Simulation summary

Q: What does PBEsol give for pyrite-type MgTe2 (Pa-3)?
A: The B0 is 42 GPa.

Q: What does rigid-ion Morse (force field) give for MgZnO2 (R-3m) (+0.8% uniaxial strain along [1-100])?
A: The minimum optical phonon frequency ω_min at the Γ point (imaginary modes negative) is 189.2 cm^-1.

Task: estimate the r2SCAN, harmonic result for CdTe (cadmium telluride) (element: Te).
Answer: r2SCAN frequency of the lowest optical mode at Γ (negative values denote imaginary frequencies) 136 cm^-1, highest zone-centre mode frequency from r²SCAN, neglecting LO–TO splitting 136 cm^-1, ω_min at cell-doubling q-points (r2SCAN, negative if imaginary) 29 cm^-1, r2SCAN imaginary soft-mode frequency (most negative value, 0 if none) 0 cm^-1, phonon cutoff frequency from r2SCAN 162 cm^-1 and mean phonon wavenumber at the r²SCAN level 99 cm^-1
Experiment gives it a highest zone-centre phonon of 141 cm⁻¹ (Raman scattering).

Task: estimate the PBE result for Ce2OsIr2Pd (C2/m).
Answer: D_calc 14.32 g/cm^3, decomposition energy (negative if stable) 99 meV atom⁻¹, cohesive energy (E_coh) 6.48 eV atom⁻¹ and density of states at the Fermi energy 1.88 per eV per atom

Task: estimate the PET-OMat-S (machine-learned potential) result for Al2B3Sb5 (R3m).
Answer: modulus of rigidity (Hill average) 36.44 GPa, Young's modulus E in the Hill approximation 92.35 GPa, elastic constant C11 110.3 GPa, elastic constant C12 29.34 GPa, elastic constant C13 43.24 GPa and elastic constant C33 155.2 GPa

Task: estimate the PBE+D3 result for Ca3NSb (Pm-3m) (+3.6% uniaxial strain along [001], other dimensions held).
Answer: computed band gap 0.30 eV

Q: What does PBE give for rocksalt cerium monoxide?
A: The D_calc is 8.36 g/cm^3, the decomposition energy (negative if stable) is -90 meV atom⁻¹, the cohesive energy (E_coh) is 6.60 eV atom⁻¹ and the density of states at the Fermi energy is 1.19 per eV per atom.
When it is measured, the density is 7.9 g/cm³.

Q: What does r²SCAN give for tetragonal Al2 Ni1 Rh1 (P4/mmm, no. 123)?
A: The mean atomic volume is 12.5 Å³ per atom.

Task: estimate the PBE result for AlB2-type tantalum diboride (-2% (11-20) biaxial strain).
Answer: computed band gap 0.00 eV
Experiment gives unstrained TaB2 (P6/mmm) a band gap of 0 eV (metallic, no gap).

Task: estimate the r2SCAN+rVV10 result for tetragonal Mo2 Se1 (P4/nmm, no. 129).
Answer: formation energy from the elements -0.14 eV atom⁻¹

Q: What does r²SCAN give for hexagonal Ir6 Mo1 Nb1 (P-6m2, no. 187)?
A: The formation energy from the elements is -0.53 eV atom⁻¹.

Task: estimate the PBEsol result for PbZnSe2 (P-4m2).
Answer: mean atomic volume 29.6 Å³ per atom